How well do first-principles methods describe Ta2AlC MAX phase (P63/mmc)?

Density: calculated: GGA-PBE 11.51 g/cm³; r2SCAN+rVV10 11.74 g/cm³; r²SCAN 11.67 g/cm³; GGA-PBEsol 11.79 g/cm³ | experiment: 11.82 g/cm³ (theoretical density from lattice parameters)
Band gap: calculated: LAK 0.00 eV; rMS-RPBEl 0.00 eV; MS2 0.00 eV; HSEsol+SOC 0.00 eV; optB86b-vdW 0.00 eV; N12 0.00 eV; OFR2 0.00 eV; GGA-PBEsol 0.00 eV; DFT-LDA 0.00 eV; HSE03 0.00 eV; GGA-PBE 0.00 eV; r²SCAN 0.00 eV; HLE17 0.00 eV; HSE 0.00 eV | experiment: 0 eV (211 MAX phase, a metal, no gap)
Heat capacity at 300 K: calculated: r²SCAN 82.8 J/(K mol Ta2AlC) | experiment: 94 J/(mol K) (heat capacity, ceramic, 298 K); 93.6 J/(mol K) (heat capacity, polycrystal, 298 K, experiment)
Lattice thermal conductivity at 300 K: calculated: r²SCAN 40 W/(m K) | experiment: 28.4 W/(m K) (thermal conductivity, 298 K)
Transverse speed of sound: calculated: HSE 3.318 km/s; r²SCAN 3.33 km/s; GGA-PBEsol 3.339 km/s; PET-MAD-S 1.6 (machine-learned potential) 2.965 km/s | experiment: 3250 m/s, or 3.25 km/s (211 MAX phase)
Bulk modulus: calculated: DFT-LDA 213 GPa; PBE0 206 GPa; BLYP 178 GPa; GGA-PBE 195 GPa; HSE 206 GPa; r2SCAN+D4 211 GPa; r2SCAN, Reuss's bound at 300 K 201 GPa; SCAN 210 GPa; BEEF-vdW 197 GPa; r2SCANh 209 GPa; AM05 207 GPa; r2SCAN0 219 GPa; GGA-PBEsol 205 GPa; optB88-vdW 195 GPa | experiment: 251 GPa (MAX phase)
Resistivity at 300 K: calculated: GGA-PBEsol 13.1 μΩ cm; r²SCAN 13.39 μΩ cm; PBEsol + SOC 16 μΩ cm; the Boltzmann equation for a metal (on r2SCAN's electron-phonon coupling, with PBEsol's spin-orbit correction) 15.99 μΩ cm | experiment: 25.6 μΩ cm (ceramic)
Poisson's ratio: calculated: HSE 0.241; OFR2 0.247; PET-MAD-S 1.6 (machine-learned potential) 0.231; optB88-vdW 0.244; optB86b-vdW 0.241; PBE0 0.268; r²SCAN 0.242; SCAN 0.246; vdW-DF3-opt2 0.241; GGA-PBE 0.238; HSE06+D3 0.241; PBE+D3 0.237; DFT-LDA 0.24; AM05 0.236 | experiment: 0.2 (211 MAX phase)
Debye temperature: calculated: r²SCAN 453 K; GGA-PBEsol 456.1 K; PET-MAD-S 1.6 (machine-learned potential) 403.1 K; HSE 452.2 K | experiment: 326 K (211 MAX phase, calorimetric)
Shear modulus: calculated: r²SCAN 129 GPa; RPBE 120 GPa; DFT-LDA 134 GPa; HSE 128.8 GPa; GGA-PBE 124 GPa; HSE06+D3 141 GPa; SCAN 128 GPa; PBE+D3 132 GPa; PBE0 113 GPa; GGA-PBEsol 131 GPa; rVV10 120 GPa; vdW-DF-cx 128 GPa; r2SCAN+D4 131 GPa; r2SCAN+D3 133 GPa | experiment: 121 GPa (polycrystal, experiment)